Computed values

Within r2SCAN+U, BiCaCrO5 (space group Pbca, orthorhombic) is found to have a theoretical density of 5.42 g cm⁻³ and a ΔE vs. competing phases of 24 meV per atom.
ClHIK (space group Pm, monoclinic) was studied in r2SCAN+rVV10, where its 3p-projected electron count per Cl site in the occupied bands equals 5.4 and its band center ε_3p − E_VBM of occupied Cl states equals -3.02 eV.
Measurements on BaMoO4 (I41/a) find a linear thermal expansion coefficient of 8.53 10⁻⁶/K (powder, 298 to 1273 K, high-temperature X-ray diffraction) and a volume of 16.67 Å³/atom (298 K, diffraction). Within DFT-r2SCAN, tetragonal BaMoO4 is found to have an average linear thermal expansion coefficient at 300 K of 11.5 ppm/°C, a coefficient of thermal expansion at 300 K in the full quasiharmonic approximation of 12.3 ppm/°C, a thermodynamic Gruneisen parameter (300 K) of 1.12, a thermal pressure coefficient at 300 K of 2.1 MPa/K, a relative volume increase due to zero-point motion of 0.55 % of volume and a V(300 K) of 16.98 A^3/atom.
NSc2Te (space group R-3m, rhombohedral) was studied in DFT-r2SCAN, where its plasma energy ħω_p equals 3.41 eV, its v_F,rms equals 3.40 ×10⁵ m/s, its figure of merit ρ_0λ equals 15.8 ×10⁻¹⁶ Ω m², its lowest plasma frequency ω_p equals 1.16 eV, its largest intraband plasma frequency equals 4.09 eV and its electrical resistivity times electron mean free path (ρ·λ) for transport along the best axis equals 11.0 ×10⁻¹⁶ Ω m².
Cs2NaLuAs2 (space group Ibam) was studied in r2SCAN+rVV10, where its electron DOS mass m_de equals 0.54 mₑ, its conduction band effective density of states N_c at 300 K equals 9.9e+18 cm^-3, its splitting between the lowest and second-lowest conduction bands equals 0.13 eV, its hole effective mass m_p* equals 1.3 mₑ, its density of states effective mass of holes equals 2.3 mₑ and its effective density of states at the valence band edge at 300 K equals 8.5e+19 cm^-3.
Cl2Fr2HgI2 (space group P21/m, monoclinic) was studied in r2SCAN+rVV10, where its calculated E_g (direct) equals 2.90 eV, its calculated E_g^SOC equals 2.64 eV and its calculated direct band gap with SOC equals 2.64 eV.
CN6Ti7 (space group C2/m, monoclinic) was studied in DFT-r2SCAN, where its a equals 9.957 angstrom, its lattice parameter b equals 3.001 angstrom and its unit-cell edge length c equals 9.008 angstrom.
CaIn4Ru (space group Cmcm, orthorhombic) was studied in DFT-r2SCAN, where its heat of formation equals -0.28 eV per atom.
Within r2SCAN with HSE06 band edges, the O vacancy in low-temperature La2O6W (site 4a at 0.17 0.3 0.25) (remark: further charges may be stable) is found to have a free-to-bound emission linewidth at 300 K (hole capture in charge state +1) of 0.73 eV.
Al on Sn's site in RbSn2(PO4)3 (space group R-3) (site 6c at 0 0 0.15) was studied in r2SCAN with HSE06 band edges (remark: further charges may be stable), where its ZPL of the conduction-band-to-defect transition (initial charge state 0) equals 3.69 eV, its reorganisation energy λ for electron capture by a centre of charge 0 equals 1.56 eV, its average phonon energy for electron capture in charge state 0 equals 84 meV, its S (Huang–Rhys, lower bound) for e⁻ capture at q = 0 equals 18.5, its classical ΔE_b for nonradiative electron capture at charge 0 equals 0.72 eV and its E_em (radiative e⁻ capture, initial charge 0) equals 2.12 eV.
Within DFT-r2SCAN, NbSiZr (space group Pnma, orthorhombic) is found to have an incompressibility of 160 GPa.
RuSi (space group Pnma, orthorhombic) (on the lattice of NiSi) was studied in optB88-vdW, where its density of states within about 0.2 eV of the Fermi energy equals 0.691 states/eV per atom.
InLa3Pd2RhSn2 (space group Amm2, orthorhombic) was studied in DFT-r2SCAN, where its unscreened free-carrier plasma energy ħω_p equals 2.89 eV, its smallest principal value of unscreened ħω_p equals 2.63 eV, its lowest plasmon energy equals 12.80 eV, its solar absorptance of an opaque sample equals 48 %, its luminous transmittance of a 10 nm thick film equals 27 % and its spectral extent of optical hyperbolicity equals 0.00 eV.
Co8Cr8Ge7Nb6 (space group Fm-3m, cubic) was studied in DFT-PBE, where its a equals 11.54 angstrom.
V6PdSi (space group Pm-3) was studied in DFT-r2SCAN, where its shear modulus G equals 91.9 GPa, its Young's modulus E equals 240 GPa, its negative ratio of transverse to axial strain equals 0.31, its theoretical density equals 6.89 g cm⁻³, its K equals 206 GPa and its universal anisotropic index equals 0.12.
Experiment gives C3H5NS2 (P-1) at ambient pressure a volume of 11.34 Å³/atom (120 K, diffraction). Within r2SCAN+D3(BJ), C3H5NS2 (space group P-1, triclinic) (at 3 GPa) is found to have a cell volume per atom of 9.5 A^3/atom.